At the a hybrid's calculation of manganese's light (HSE06 ΔSCF on r²SCAN+U's structure, scaled to measurement) level, KMgZrF<sub>7</sub> (Cmcm, No. 63) shows an E<sub>em</sub>(Mn²⁺) of 2.24 eV.